Task: estimate the PET-OMAD-S (machine-learned potential) result for BeH2 [P3121].
Answer: elastic constant C44 35.09 GPa, Poisson's ratio (Hill average) 0.173, longitudinal speed of sound in a polycrystal 8.572 km/s, transverse speed of sound in a polycrystal 5.389 km/s and elastic Debye temperature 909.6 K

Task: estimate the PET-OMAD-S (machine-learned potential) result for B2 RuSi.
Answer: volume 12 Å³/atom

Q: What does GGA-PBEsol give for NaAlSi [P4/nmm] (biaxial ε∥ = -1%, (001) plane)?
A: The volume is 20 Å³/atom.
Experimentally, unstrained NaAlSi (P4/nmm) has a volume of 21.03 Å³/atom (diffraction).

Task: estimate the r2SCAN, from the optical spectrum result for rocksalt TaN.
Answer: plasma energy of the free electrons 10.99 eV

Q: What does r2SCAN meta-GGA give for Mn₉Be₅Si₁₃ [I4mm]?
A: The energy above competing phases is 12 meV/atom.

Task: estimate the bond-order (force field) result for zincblende GaAs (biaxial ε∥ = -1.5%, (111) plane).
Answer: volume 22 Å³/atom
Measurements on unstrained GaAs (F-43m) find a volume of 22.59 Å³/atom (diffraction).

Task: estimate the r2SCAN+U result for Fe₂OBr₄ [C2/m].
Answer: volume 27 Å³/atom

Q: What does GGA-PBEsol give for GaBSb2 [P-4m2]?
A: The elastic constant C44 is 53.73 GPa, the Poisson's ratio (Hill average) is 0.251, the Vickers hardness (empirical estimate) is 6.487 GPa, the longitudinal speed of sound in a polycrystal is 4.685 km/s, the transverse speed of sound in a polycrystal is 2.701 km/s and the elastic Debye temperature is 314.7 K.

Q: What does HSE06 hybrid DFT give for B3 AlP (+1.6% biaxial (111) strain at constant perpendicular cell length)?
A: The theoretical smallest direct gap is 3.639 eV.
Measurements on unstrained AlP (zincblende, F-43m) find a smallest direct gap of 3.62 eV (300 K, excitonic gap, photoluminescence).

Task: estimate the dynamics in feram result for perovskite-type RbNbO₃ [Amm2] (kelvin: 425).
Answer: Curie temperature in feram 1140 K and polarisation at 425 K in feram 76.8 μC/cm²

Task: estimate the r2SCAN meta-GGA result for RuPO4 [Cmcm].
Answer: net magnetic moment 0.0 μB/atom

Task: estimate the r2SCAN meta-GGA result for Rb₂Hg₃F₉ [Cmmm].
Answer: net magnetic moment 0.0 μB/atom

Q: What does GGA-PBE give for wurtzite InSb (+3% biaxial (112̄0) strain at constant perpendicular cell length)?
A: The energy relative to the unstrained cell is 16.10 meV/atom and the mean in-plane stress, positive in tension is 2.296 GPa.

Q: What does r2SCAN meta-GGA give for MoRe₂B [Cmcm]?
A: The net magnetic moment is 0.0 μB/atom.

Q: What does HSE06 hybrid DFT give for BaSiC [P4/nmm]?
A: The theoretical band gap is 1.7 eV.

Task: estimate the HSE06 hybrid DFT result for C₂ON₂ [Cmc2₁].
Answer: theoretical band gap 3.8 eV